Calculated properties

We ran r2SCAN+rVV10 on Cl₉Eu (R3̄, No. 148) and found that its volume is 28.4 Å³/atom.
When Ba₂HgO₄Pd (P4/mmm, No. 123) is calculated with r2SCAN, the formation energy is -1.72 eV/atom.
We ran r2SCAN on AuCdSn (F4̄3m, No. 216) and found that its magnetic moment is 0.00 μB/atom.
We ran Quantum ESPRESSO (PBE, unrelaxed) on the compound ScIr (B₂) with iridium richness equal to 0.8 and found that its mean surface energy is 1.80 J/m², its share of {100} facets is 10.7 % and its mean work function is 3.41 eV.
We ran HSEsol on BaGa₂Se₆Sn (P1, No. 1) and found that its calculated least direct gap is 2.52 eV, its density is 5.27 g/cm³ and its energy above competing phases is 30 meV/atom. In experiments on BaGa2Se6Sn (trigonal, R3), the band gap is 1.95 eV and the density is 5.253 g/cm³ (153 K, calculated from X-ray cell).
When CRh₃Sc (Pm3̄m, No. 221) is calculated with r2SCAN, the bulk modulus is 232 GPa.
We ran HSE06 on ordered In₀.₅Al₀.₅N (Pmc2₁, No. 26) and found that its calculated least direct gap is 2.54 eV. Experiment gives In0.5Al0.5N (alloy, wurtzite, P63mc) an optical gap of 2.56 eV (film, sputtered on sapphire, degenerate n-type 10^20-10^21 cm-3, Burstein-Moss shifted).
We ran our DFT code (r2SCAN) on GaSe doped to 10^20.2 cm⁻³ with cadmium and grown at 650 °C with the anion chemical potential a fraction 0.6 of the way from the anion-poor to the anion-rich limit and found that its log10 of the holes per cm³ is 18.36, its log10 of the compensating charge per cm³ is 19.73, its log10 of the solubility per cm³ is 17.53 and its supersaturation is 0.649 eV.
We ran PET-OMAD-S (machine-learned potential) on layered LCO (+1.5% biaxial strain parallel to (0001)) and found that its lowest optical phonon at the zone centre (negative if imaginary) is 234.7 cm⁻¹, its mean lattice thermal conductivity at 300 K is 21.15 W/(m K), its lattice thermal conductivity across the c axis at 300 K is 28.66 W/(m K), its lattice thermal conductivity along the c axis at 300 K is 6.135 W/(m K) and its mean lattice thermal conductivity at 300 K with a single isotope of each element is 21.50 W/(m K). As measured, unstrained LiCoO2 (R-3m) has a thermal conductivity of 4 W/(m K) (polycrystal, 280 K, steady-state).
We ran r2SCAN on Heusler LiPd₂Si and found that its density is 8.00 g/cm³, its energy above competing phases is -28 meV/atom, its cohesive energy is 4.29 eV/atom and its states at Fermi level is 0.38 per eV per atom.
We ran LDA on 2H-tin(IV) sulfide (P3̄m1, No. 164) (at 3 GPa) and found that its lowest optical phonon at the zone centre (negative if imaginary) is 214.0 cm⁻¹.
We ran r2SCAN on trigonal tellurium and found that its lattice constant a is 4.620 Å and its lattice constant c is 5.906 Å. In experiments on Te (P3221), a = 4.457, c = 5.927 Å (trigonal (A8)).
We ran PBE on As₂BGa (P4̄m2, No. 115) (uniaxial strain ε = -2.4% along [110]) and found that its calculated band gap is 0.21 eV.
When Hf₂S₃Zr₂ (P3̄m1, No. 164) is calculated with r2SCAN, the density is 8.13 g/cm³, the energy above competing phases is 56 meV/atom, the cohesive energy is 6.22 eV/atom and the states at Fermi level is 0.13 per eV per atom.
When a sheet of Mg2H2O3 (P-3m1) (2 layers) is calculated with SevenNet-0+D3(BJ) (machine-learned potential), the cleavage energy is 0.41 J/m2.
When AgCoCuMo (F4̄3m, No. 216) is calculated with revPBE, the density of states within about 0.2 eV of the Fermi level is 1.016 states/eV per atom, the mean Fermi velocity is 2.008 10⁵ m/s, the spin polarisation near the Fermi level is -61.56 % and the largest spin moment on one atom is 0.913 μB.